Computed values

Calculations on HgTeI (C2/m, No. 12) with r2SCAN+rVV10 yield a cell volume per atom of 36.8 Å³ per atom.
Calculations on MgZn2O3 (magnesium zinc oxide) (Cc, No. 9) with HSE06 hybrid DFT yield a cell volume per atom of 11.9 Å³ per atom.
Calculations on NaPuCO5 (P63/mmc) with DFT (PBEsol) yield a cell volume per atom of 12.7 Å³ per atom.
With DFT (PBEsol), we obtain for NaIrF6 (sodium iridium fluoride) (R-3, No. 148) (remark: doubtful: two programs disagree under PBEsol) a cell volume per atom of 16.3 Å³ per atom.
Calculations on CdSnZn2Te4 (C2/m) (+3% biaxial strain in the (010) plane) with HISS (remark: doubtful: this method may have relaxed the cell to another structure than the given one) yield a cell volume per atom of 27.4 Å³ per atom.
With r2SCAN meta-GGA, we obtain for the Pu-Pb compound Pu5Pb3 (I4/mcm, No. 140) a cell volume per atom of 29.4 Å³ per atom.
With r2SCAN meta-GGA, we obtain for Al6SnO11 (aluminum tin oxide) (C2/m, No. 12) a cell volume per atom of 10.1 Å³ per atom.
Calculations on BaSrLaRuO6 (F-43m, No. 216) with OFR2 (remark: not the ground state) yield a cell volume per atom of 15.3 Å³ per atom.
With r2SCAN meta-GGA, we obtain for SrPdAuSi2 (strontium palladium gold silicide) (F222, No. 22) a cell volume per atom of 19.1 Å³ per atom.
Calculations on Cr3Co (Pm-3n) (+0.8% uniaxial strain along [001]) with DFT-LDA (remark: doubtful) yield a cell volume per atom of 10.6 Å³ per atom.
With r2SCAN+rVV10, we obtain for CH6N6O5 (P-1) a cell volume per atom of 8.5 Å³ per atom. As measured, CH6N6O5 (P-1) has a volume of 9.10 Å³/atom (293 K, diffraction).
Calculations on La2ScSb2 (P4/mbm) with r2SCAN+rVV10 yield a cell volume per atom of 30.0 Å³ per atom.